Calculated properties

GW (G0W0 from r2SCAN) run on LuAgMgS3 (P3m1), start: r²SCAN finished: calculated VBM–CBM gap = 2.11 eV
PBE run on KF (Fm3̄m) finished: calculated VBM–CBM gap = 5.94 eV [experiment: band gap 11.0 eV (rock-salt, approximate)]
HSE06@PBE run on Sr₂NH (R3̄m) finished: calculated VBM–CBM gap = 2.93 eV
r2SCAN+rVV10 run on HgIn₂Se₄ (Pc) finished: calculated VBM–CBM gap = 1.04 eV [experiment: HgIn2Se4 (I-4): band gap 1.58 eV (experimental column of Table 2)]
r2SCAN+D4 run on TeClF₅ (P1̄) finished: calculated VBM–CBM gap = 3.66 eV
r2SCAN run on GeP₂ (Pmc2₁) finished: calculated VBM–CBM gap = 1.50 eV
r2SCAN run on KCuAgAs₄ (F222) finished: calculated VBM–CBM gap = 0.00 eV
HSE06 run on Hg₂BrF₃ (P3m1) finished: calculated VBM–CBM gap = 1.33 eV
HSE06 run on NaGe (C2/c) finished: calculated VBM–CBM gap = 1.14 eV
HSE06@PBE run on CsAu₃Te₂ (P3̄m1), in the unit cell of CsAu₃Se₂ finished: calculated VBM–CBM gap = 1.89 eV
LDA run on w-AlN, (0001) plane strained biaxially by +1% finished: calculated VBM–CBM gap = 3.93 eV [experiment: unstrained AlN (P63mc): band gap 6.0 eV (direct)]
HSE06 run on CsRbTe2 (P-62m) finished: calculated VBM–CBM gap = 1.29 eV
PBE run on antifluorite K₂O (Fm3̄m) finished: calculated VBM–CBM gap = 1.76 eV
PBE run on CrIr (Pmma) finished: calculated VBM–CBM gap = 0.00 eV
HSE06@PBE run on zinc-blende CdTe (F-43m) finished: calculated VBM–CBM gap = 1.44 eV [experiment: band gap 1.5 eV (bulk)]
PBE0 run on K₂TiF₆ (P3̄m1) finished: calculated VBM–CBM gap = 8.05 eV